First-principles data

Task: estimate the HSE06 hybrid DFT result for Sn3HfS7Se [R3m] (-2.4% (0001) biaxial strain).
Answer: volume 23.0 Å^3/atom

Task: estimate the revTPSS result for NaTiS2 [P-3m1] (at 15 GPa).
Answer: volume 15.3 Å^3/atom
In experiments on NaTiS2 (R-3m) at ambient pressure, the volume is 17.87 Å³/atom (diffraction).

Task: estimate the r2SCAN+D3(BJ) result for VS2 [P6_3/mmc].
Answer: volume 17.2 Å^3/atom

Task: estimate the r2SCAN+D3(BJ)+SOC result for AgAl7 [Cmmm].
Answer: volume 15.9 Å^3/atom